The first ionization potential of yttrium is 6.22 eV.

In the gas phase, actinium has a first ionization potential of 5.38 eV as a free atom.

Zinc has a first ionization potential of 9.39 eV.

Tables give the first ionization potential of gold as 9.23 eV.

In the gas phase, No has a first ionization potential of 6.63 eV as a free atom.

In the gas phase, potassium has a first ionization potential of 4.34 eV as a free atom.